DFT results

1. monoclinic PbSn4S5 (#12): LDA cell volume per atom 23.4 Å³/atom
2. tetragonal dihafnium nitride (Hf2N) (#136): HSE06 cell volume per atom 15.4 Å³/atom
3. norsethite barium magnesium carbonate (#167): r2SCAN cell volume per atom 12.2 Å³/atom [experiment: BaMg(CO3)2 (R32): volume = 12.19 Å³/atom (diffraction)]
4. cubic Ti3Ge (#223): mBEEF cell volume per atom 15.7 Å³/atom
5. orthorhombic AlB2P2As (#44), at 7.5 GPa: HSE06 cell volume per atom 14.1 Å³/atom
6. monoclinic strontium metaantimonate (SrSb2O6) (#12): vdW-DF2 cell volume per atom 16.8 Å³/atom [experiment: SrSb2O6 (P-31m): volume = 14.35 Å³/atom (294 K, diffraction)]
7. orthorhombic Cu2ZnSiSe2Te2 (#42): PBEsol cell volume per atom 23.3 Å³/atom
8. orthorhombic ScAg2Zn6 (#71): r2SCAN cell volume per atom 16.2 Å³/atom
9. orthorhombic Mn3SiC (#63): r2SCAN cell volume per atom 10.9 Å³/atom
10. orthorhombic Pd5SnAs2 (#71): HSE06 cell volume per atom 16.8 Å³/atom
11. tetragonal ordered AlAs0.5Sb0.5 (#115), -1.5% uniaxial strain along [110]: HSE06 cell volume per atom 25.8 Å³/atom
12. Al8As7Sb (P-4m2): r2SCAN cell volume per atom 23.6 Å³/atom
13. cubic ordered Hf0.25Zr0.75CoNiIn (#215): r2SCAN cell volume per atom 15.6 Å³/atom
14. monoclinic Ca6Cu3Ge5 (#8): r2SCAN cell volume per atom 22.0 Å³/atom
15. orthorhombic MnCoAl5 (#63): r2SCAN cell volume per atom 14.0 Å³/atom
16. monoclinic Ru2Co2Ni (#10): PBEsol cell volume per atom 11.8 Å³/atom
17. rhombohedral CrFe3Si4 (#146): r2SCAN cell volume per atom 11.3 Å³/atom
18. monoclinic BaRhGe (#14): r2SCAN cell volume per atom 27.0 Å³/atom
19. orthorhombic Mn2SnPb3 (#42), +2.4% biaxial strain in the (001) plane: PET-OMat-S (machine-learned potential) cell volume per atom 24.0 Å³/atom
20. tetragonal CaHfN2 (#129): r2SCAN+SOC cell volume per atom 15.7 Å³/atom
21. beta-gallium(II) sulfide: PET-MAD-S 1.6+D3(BJ) (machine-learned potential) cell volume per atom 21.3 Å³/atom [experiment: volume = 21.57 Å³/atom (diffraction)]
22. cubic TaAlCo4 (#216): TM cell volume per atom 11.8 Å³/atom
23. rhombohedral Zr5Al2C3 (#166): vdW-DF-C09 cell volume per atom 16.3 Å³/atom
24. Fr3Sb (P63/mmc): r2SCAN+rVV10 cell volume per atom 57.0 Å³/atom